Computed values

compound	space group	case	expt.	functional	remark	result
TiMn<sub>4</sub>In	F-43m	-	-	r2SCAN meta-GGA	doubtful	E<sub>f</sub> -0.01 eV per atom
Ca3TaO6	R-3	-	-	r2SCAN meta-GGA	-	shear elastic modulus 39.2 GPa; tensile modulus 105 GPa; Poisson's ratio 0.34; theoretical density 4.60 g/cc; inverse volume compressibility 109 GPa; elastic anisotropy index Aᵁ 0.26
Fe<sub>4</sub>O(PO<sub>4</sub>)<sub>2</sub>	P2<sub>1</sub>/c	(100) surface, top layer Fe, then O, O, FeO<sub>2</sub>, FeO<sub>2</sub>P, P, O and FeO	-	r2SCAN+U	-	Fe magnetic moment (topmost sites, within atomic spheres) 3.25 μ_B
HfNb3O6	R-3	-	-	r2SCAN meta-GGA	-	in-plane (ab) hole effective mass 2.3 m₀; hole mass parallel to the c-axis 5.1 m₀
Sc5RhPt4	P4/mmm	-	-	r2SCAN meta-GGA	-	σ<sub>abs</sub>/V for a small spherical nanoparticle in water at λ = 400–700 nm 31 μm²/μm³; σ<sub>abs</sub>/V for a small spherical nanoparticle in water at λ = 700–1350 nm 5.3 μm²/μm³
AcFeTeO6	P-31c	-	-	r2SCAN+U	-	largest magnetic moment from the spin density integrated over an atomic sphere 4.02 μ_B
Pd6PtBi2	C2/m	-	-	r2SCAN meta-GGA	-	Bi-site V<sub>zz</sub> -6.20 ×10²¹ V/m²; Bi-site field-gradient asymmetry parameter 0.35; Bi NQCC (absolute value) 63.2 MHz; frequency of the uppermost Bi NQR line 10.4 MHz
ZnMnAl<sub>4</sub>Se<sub>8</sub>	C2	absolute temperature 600 K	-	r2SCAN meta-GGA	-	cutoff frequency for 50% of the phonon heat transport in 100 nm grains 45 cm⁻¹; cutoff frequency for 90% of the phonon heat transport in 100 nm grains 105 cm⁻¹
NaCoRuCl<sub>6</sub>	C2	-	-	r2SCAN+U	-	Na-site V<sub>zz</sub> -0.30 ×10²¹ V/m²; Na-site field-gradient asymmetry parameter 0.06; Na NQCC (absolute value) 0.757 MHz; frequency of the uppermost Na NQR line 0.379 MHz; Co-site V<sub>zz</sub> 8.08 ×10²¹ V/m²; Co-site field-gradient asymmetry parameter 0.10
wurtzite-stannite Cu2CdGeS4	Pmn21	N on S's site, site 2a at 0 0.7 0.35, in the growth that favours it most	-	r2SCAN with HSE06 band edges	further charges may be stable	formation energy at the VBM for charge state 0 2.77 eV; formation energy at the VBM for charge state -1 3.26 eV
P6<sub>3</sub>/mmc BN(0001)/F-43m BP(110), lattice match 3	-	-	-	r2SCAN+rVV10 with HSE06 band edges	-	E<sub>v</sub>(BN) - E<sub>v</sub>(BP) -0.665 eV; E<sub>c</sub>(BN) - E<sub>c</sub>(BP) 2.90 eV
AgPdF4	C2/m	-	-	r2SCAN meta-GGA	-	E<sub>f</sub> -1.40 eV per atom
wurtzite AlN	P6<sub>3</sub>mc	Li-Sc pair (Li<sub>Al</sub>–Sc<sub>Al</sub>)	-	PBE0	-	complex binding energy ((Li<sub>Al</sub>–Sc<sub>Al</sub>)[+] from Li<sub>Al</sub>[+] + Sc<sub>Al</sub>[0], positive = bound) 0.06 eV; complex binding energy ((Li<sub>Al</sub>–Sc<sub>Al</sub>)[0] from Li<sub>Al</sub>[0] + Sc<sub>Al</sub>[0], positive = bound) 0.10 eV; complex binding energy ((Li<sub>Al</sub>–Sc<sub>Al</sub>)[−] from Li<sub>Al</sub>[−] + Sc<sub>Al</sub>[0], positive = bound) 0.08 eV; complex binding energy ((Li<sub>Al</sub>–Sc<sub>Al</sub>)[2−] from Li<sub>Al</sub>[2−] + Sc<sub>Al</sub>[0], positive = bound) 0.13 eV
CaVO2	R-3m	-	-	r2SCAN+U	-	E<sub>f</sub>(V_O) at the surface 6.12 eV
FeIn<sub>2</sub>AlO<sub>6</sub>	R3	absolute temperature 300 K	-	r2SCAN+U	-	median MFP of heat-carrying phonons 97 nm; median group speed of heat-conducting phonon modes 3.7 km s⁻¹; median heat-carrier lifetime 24 ps
anticotunnite Li<sub>2</sub>O	-	(001)-plane biaxial strain: +1.2%	unstrained Li2O (Fm-3m): volume 8.23 Å³/atom (diffraction)	PET-OMAD-S (machine-learned potential)	-	volume 7.7 Å³/atom
HfVTi<sub>3</sub>S<sub>10</sub>	P3m1	-	-	HSE06+D3(BJ)	-	maximum site-projected spin moment 1.260 μ_B
MgSiN<sub>2</sub>	Cm	-	-	r2SCAN meta-GGA	doubtful	CBM effective mass 0.62 m₀
HfZrO<sub>4</sub>	Pc	Al-Ta pair (Al<sub>Zr</sub>–Ta<sub>Hf</sub>), modeled as an ordered alloy	-	r2SCAN meta-GGA	some electrons of Al_Zr–Ta_Hf(-3) may be the host's own	ε(3−/2−) − E<sub>v</sub> 4.40 eV
YRu2GaC	Cmcm	-	-	vdW-DF2	-	density of states within about 0.2 eV of the Fermi energy 0.836 states/eV per atom
K<sub>3</sub>Sr<sub>2</sub>BiO<sub>6</sub>	C2/m	-	-	r2SCAN meta-GGA	-	E_above_hull 0.0 meV atom⁻¹; cohesive energy per atom 4.12 eV per atom; theoretical density 4.79 g/cc; energy of formation including the spin-orbit interaction -1.956 eV per atom
Cs3Ag3As2	R-3m	-	-	r2SCAN+rVV10 shifted to the HSE06 gap	-	computed excess of the optical onset over the energy gap 0.18 eV; optical absorption edge at 10 μm⁻¹ (direct transitions only) 2.50 eV; direct-transition absorption coefficient α(589 nm) 0.00 per μm; ideal solar cell efficiency for a 0.5 μm thick absorber with direct absorption only 17.6 %
ZrCuGeP	P4/nmm	-	-	r2SCAN meta-GGA	-	shear elastic modulus 89.5 GPa; tensile modulus 221 GPa; Poisson's ratio 0.23; theoretical density 6.83 g/cc; inverse volume compressibility 137 GPa; elastic anisotropy index Aᵁ 0.10
Au2InGa	P21/m	-	-	r2SCAN meta-GGA	-	interband ε<sub>2</sub> at 3 eV 7.3; interband ε<sub>2</sub> at 5 eV 3.8